DFT results

C$_{12}$H$_{12}$CdN$_{10}$O$_{2}$ [P2$_{1}$/c, no. 14]
functional: r2SCAN+rVV10
elastic modulus c$_{46}$: 3.7 GPa

zirconium nitride fluoride [P2$_{1}$/c, no. 14]
functional: r²SCAN
elastic modulus c$_{11}$: 258 GPa
elastic modulus c$_{12}$: 92.9 GPa
elastic modulus c$_{13}$: 108 GPa
elastic modulus c$_{22}$: 338 GPa
elastic modulus c$_{23}$: 70.8 GPa
elastic modulus c$_{33}$: 347 GPa

Cs$_{2}$I$_{6}$O$_{18}$Ti [R-3, no. 148]
functional: r²SCAN
elastic modulus c$_{11}$: 63.6 GPa
elastic modulus c$_{12}$: 19.4 GPa
elastic modulus c$_{13}$: 5.2 GPa
elastic modulus c$_{33}$: 51.4 GPa
elastic modulus c$_{44}$: 17.8 GPa
elastic modulus c$_{14}$: -3.5 GPa

CuInPtTi [F-43m, no. 216]
functional: r²SCAN
elastic modulus c$_{11}$: 170 GPa
elastic modulus c$_{12}$: 160 GPa
elastic modulus c$_{44}$: 80.2 GPa

Ba3Al2Si4 [C2/m]
functional: r²SCAN
elastic modulus c$_{46}$: -2.4 GPa

Fe$_{2}$K$_{2}$O$_{5}$Rb$_{4}$ [C2/m, no. 12]
functional: r2SCAN+U
elastic modulus c$_{46}$: 6.8 GPa

Ba$_{2}$FeO$_{5}$Y [P2$_{1}$/c, no. 14]
functional: r2SCAN+U
elastic modulus c$_{44}$: 51.0 GPa
elastic modulus c$_{55}$: 35.0 GPa
elastic modulus c$_{66}$: 41.5 GPa
elastic modulus c$_{15}$: 30.0 GPa
elastic modulus c$_{25}$: 8.4 GPa
elastic modulus c$_{35}$: 11.1 GPa

hexagonal niobium disilicide
functional: r²SCAN
elastic modulus c$_{11}$: 367 GPa
elastic modulus c$_{12}$: 68.6 GPa
elastic modulus c$_{13}$: 82.1 GPa
elastic modulus c$_{33}$: 467 GPa
elastic modulus c$_{44}$: 144 GPa
experiment: C11 = 380.2 GPa (single crystal, resonant ultrasound spectroscopy), C12 = 75.9 GPa (single crystal, resonant ultrasound spectroscopy), C13 = 88.3 GPa (single crystal, resonant ultrasound spectroscopy), C33 = 468 GPa (single crystal, resonant ultrasound spectroscopy), C44 = 145.3 GPa (single crystal, resonant ultrasound spectroscopy)

C$_{5}$H$_{9}$NO$_{6}$S [P-1, no. 2]
functional: r2SCAN+rVV10
elastic modulus c$_{11}$: 69.2 GPa
elastic modulus c$_{12}$: 7.8 GPa
elastic modulus c$_{13}$: 13.3 GPa
elastic modulus c$_{22}$: 25.5 GPa
elastic modulus c$_{23}$: 6.8 GPa
elastic modulus c$_{33}$: 32.7 GPa

Y2WO6 [P2/c]
functional: r²SCAN
elastic modulus c$_{46}$: -3.4 GPa

Cu$_{2}$InO$_{6}$Ru [P-1, no. 2]
functional: r²SCAN
elastic modulus c$_{45}$: -7.9 GPa
elastic modulus c$_{46}$: -15.3 GPa
elastic modulus c$_{56}$: -0.4 GPa

F$_{12}$Sb$_{2}$Sr [C2, no. 5]
functional: r2SCAN+rVV10
elastic modulus c$_{11}$: 20.8 GPa
elastic modulus c$_{12}$: 12.4 GPa
elastic modulus c$_{13}$: 13.1 GPa
elastic modulus c$_{22}$: 22.2 GPa
elastic modulus c$_{23}$: 11.9 GPa
elastic modulus c$_{33}$: 36.6 GPa

As$_{2}$Ge$_{2}$Ti$_{5}$ [Cmce, no. 64]
functional: r²SCAN
elastic modulus c$_{11}$: 276 GPa
elastic modulus c$_{12}$: 79.3 GPa
elastic modulus c$_{13}$: 73.2 GPa
elastic modulus c$_{22}$: 273 GPa
elastic modulus c$_{23}$: 56.2 GPa
elastic modulus c$_{33}$: 277 GPa

urea (CH$_{4}$ON$_{2}$) [P-42$_{1}$m, no. 113]
functional: r2SCAN+rVV10
elastic modulus c$_{11}$: 19.4 GPa
elastic modulus c$_{12}$: 19.0 GPa
elastic modulus c$_{13}$: 12.1 GPa
elastic modulus c$_{33}$: 77.3 GPa
elastic modulus c$_{44}$: 9.2 GPa
elastic modulus c$_{66}$: 23.9 GPa
experiment: C11 = 11.7 GPa (293 K, adiabatic constants), C12 = 10.7 GPa (293 K, adiabatic constants), C13 = 9.2 GPa (293 K, adiabatic constants), C33 = 54 GPa (293 K, adiabatic constants), C44 = 6.2 GPa (293 K, adiabatic constants), C66 = 10.6 GPa (293 K, adiabatic constants)

ordered In$_{0.5}$Al$_{0.5}$F$_{2}$ [C2/c, no. 15]
functional: r²SCAN
elastic modulus c$_{46}$: -8.5 GPa

Co$_{2}$MgY$_{2}$ [C2/c, no. 15]
functional: r²SCAN
elastic modulus c$_{44}$: 30.8 GPa
elastic modulus c$_{55}$: 35.2 GPa
elastic modulus c$_{66}$: 34.7 GPa
elastic modulus c$_{15}$: -14.4 GPa
elastic modulus c$_{25}$: -2.9 GPa
elastic modulus c$_{35}$: 6.5 GPa

C6H16Cl6N4O4Re [P-1]
functional: r2SCAN+rVV10
elastic modulus c$_{11}$: 37.3 GPa
elastic modulus c$_{12}$: 14.9 GPa
elastic modulus c$_{13}$: 13.6 GPa
elastic modulus c$_{22}$: 33.0 GPa
elastic modulus c$_{23}$: 12.6 GPa
elastic modulus c$_{33}$: 23.0 GPa

Nb$_{2}$Se$_{6}$V [P-1, no. 2]
functional: r2SCAN+rVV10
elastic modulus c$_{45}$: -0.4 GPa
elastic modulus c$_{46}$: 0.6 GPa
elastic modulus c$_{56}$: -17.2 GPa

neodymium sulfate [C2/c, no. 15]
functional: r²SCAN
elastic modulus c$_{46}$: -4.4 GPa

Au$_{2}$NiSr$_{8}$ [C2/m, no. 12]
functional: r²SCAN
elastic modulus c$_{11}$: 36.5 GPa
elastic modulus c$_{12}$: 16.8 GPa
elastic modulus c$_{13}$: 13.6 GPa
elastic modulus c$_{22}$: 32.8 GPa
elastic modulus c$_{23}$: 14.8 GPa
elastic modulus c$_{33}$: 33.4 GPa

Mg2TiNbN4 [P2/m]
functional: r²SCAN
elastic modulus c$_{11}$: 495 GPa
elastic modulus c$_{12}$: 111 GPa
elastic modulus c$_{13}$: 86.2 GPa
elastic modulus c$_{22}$: 487 GPa
elastic modulus c$_{23}$: 92.0 GPa
elastic modulus c$_{33}$: 434 GPa

AgSbH2Cl8 [C2/m]
functional: r2SCAN+rVV10
elastic modulus c$_{44}$: 6.6 GPa
elastic modulus c$_{55}$: 8.0 GPa
elastic modulus c$_{66}$: 8.8 GPa
elastic modulus c$_{15}$: -0.7 GPa
elastic modulus c$_{25}$: -0.6 GPa
elastic modulus c$_{35}$: 0.3 GPa

CrZrTi2S6 [R3]
functional: r²SCAN
elastic modulus c$_{11}$: 143 GPa
elastic modulus c$_{12}$: 50.2 GPa
elastic modulus c$_{13}$: 65.8 GPa
elastic modulus c$_{33}$: 159 GPa
elastic modulus c$_{44}$: 58.8 GPa
elastic modulus c$_{14}$: -8.9 GPa

CaCuO$_{7}$P$_{2}$ [P-1, no. 2]
functional: r²SCAN
elastic modulus c$_{45}$: -5.0 GPa
elastic modulus c$_{46}$: 10.2 GPa
elastic modulus c$_{56}$: 4.4 GPa

AlCa$_{3}$FeO$_{12}$SiZr$_{2}$ [I-42d, no. 122]
functional: r2SCAN+U
elastic modulus c$_{11}$: 245 GPa
elastic modulus c$_{12}$: 71.3 GPa
elastic modulus c$_{13}$: 78.7 GPa
elastic modulus c$_{33}$: 246 GPa
elastic modulus c$_{44}$: 63.6 GPa
elastic modulus c$_{66}$: 58.0 GPa

Hf2FeAl3 [R-3m]
functional: r²SCAN
elastic modulus c$_{11}$: 262 GPa
elastic modulus c$_{12}$: 63.6 GPa
elastic modulus c$_{13}$: 67.0 GPa
elastic modulus c$_{33}$: 267 GPa
elastic modulus c$_{44}$: 100 GPa
elastic modulus c$_{14}$: 1.5 GPa

Ca$_{2}$F$_{18}$Zn$_{7}$ [P-1, no. 2]
functional: r²SCAN
elastic modulus c$_{45}$: 4.8 GPa
elastic modulus c$_{46}$: -2.9 GPa
elastic modulus c$_{56}$: -2.6 GPa

Au$_{3}$Ga$_{8}$Tb$_{3}$ [Immm, no. 71]
functional: r²SCAN
elastic modulus c$_{11}$: 152 GPa
elastic modulus c$_{12}$: 72.9 GPa
elastic modulus c$_{13}$: 67.7 GPa
elastic modulus c$_{22}$: 138 GPa
elastic modulus c$_{23}$: 82.3 GPa
elastic modulus c$_{33}$: 150 GPa

LaPd$_{2}$Zr [P4/mmm, no. 123]
functional: r²SCAN
elastic modulus c$_{11}$: 140 GPa
elastic modulus c$_{12}$: 79.2 GPa
elastic modulus c$_{13}$: 75.4 GPa
elastic modulus c$_{33}$: 151 GPa
elastic modulus c$_{44}$: 16.1 GPa
elastic modulus c$_{66}$: 39.4 GPa

KPb [I4$_{1}$/acd, no. 142]
functional: r²SCAN
elastic modulus c$_{11}$: 20.7 GPa
elastic modulus c$_{12}$: 8.7 GPa
elastic modulus c$_{13}$: 8.0 GPa
elastic modulus c$_{33}$: 26.4 GPa
elastic modulus c$_{44}$: 9.0 GPa
elastic modulus c$_{66}$: 8.9 GPa

InMoO$_{4}$Zn [Imma, no. 74]
functional: r2SCAN+U
elastic modulus c$_{44}$: 61.1 GPa
elastic modulus c$_{55}$: 66.2 GPa
elastic modulus c$_{66}$: 50.3 GPa

Mg8InGa2 [C2/m]
functional: r²SCAN
elastic modulus c$_{46}$: 0.4 GPa